1. rubidium carbonate (Rb2CO3) [P21/c]: revPBE (remark: it relaxed far from the starting structure) calculated least direct gap 3.17 eV
2. Cs3Ce2ScS6 [C2/m]: DFT-HSE06 calculated least direct gap 2.70 eV
3. RbPaO3 [Pm-3m]: DFT-HSE06 calculated least direct gap 5.23 eV
4. Rb2Na3CuAs2 [P63/mmc]: DFT-HSE06 calculated least direct gap 0.83 eV, calculated band gap with spin-orbit coupling 0.76 eV
5. ordered SiTe0.5Se1.5 [C2]: DFT-HSE06 calculated least direct gap 2.74 eV, calculated band gap with spin-orbit coupling 2.49 eV
6. Ra(OH)Cl·2H2O [P4/nmm]: DFT-HSE06 calculated least direct gap 6.34 eV, calculated band gap with spin-orbit coupling 6.33 eV, calculated least direct gap with spin-orbit coupling 6.33 eV
7. TlCuFe2Se4 [P31]: HSEsol calculated least direct gap 1.45 eV, calculated band gap with spin-orbit coupling 1.41 eV, density 6.04 g/cm³, energy above competing phases 61 meV/atom
8. CuMgGe2O6 [C2/c]: DFT-HSE06 calculated least direct gap 3.93 eV
9. LaSe2F [P-1]: DFT-r2SCAN calculated least direct gap 1.22 eV
10. LiGeSe2 [P-1]: DFT-HSE06 calculated least direct gap 2.12 eV, calculated band gap with spin-orbit coupling 2.05 eV; vs measured: band gap = 2.08 eV (UV-visible-NIR diffuse reflectance)
11. TbZn2PN4 [I-42m]: DFT-HSE06 (remark: 4f levels left out) calculated least direct gap 4.11 eV
12. C6H8Li2O4 [P-1]: DFT-HSE06 calculated least direct gap 6.70 eV, calculated band gap with spin-orbit coupling 6.70 eV
13. FeScF5 [P21/c]: DFT-HSE06 calculated least direct gap 4.34 eV
14. KErSnBr6 [P312]: DFT-HSE06 (remark: 4f levels left out) calculated least direct gap 4.28 eV, calculated band gap with spin-orbit coupling 4.02 eV, calculated least direct gap with spin-orbit coupling 4.03 eV
15. ordered In0.5Al0.5N [P3m1]: DFT-HSE06 calculated least direct gap 2.16 eV, calculated band gap with spin-orbit coupling 2.15 eV, density 5.49 g/cm³, energy above competing phases 166 meV/atom; vs measured: In0.5Al0.5N (alloy, wurtzite, P63mc): optical gap = 2.56 eV (film, sputtered on sapphire, degenerate n-type 10^20-10^21 cm-3, Burstein-Moss shifted)
16. Rb2CoRh2S4 [Fmmm]: DFT-HSE06 calculated least direct gap 1.35 eV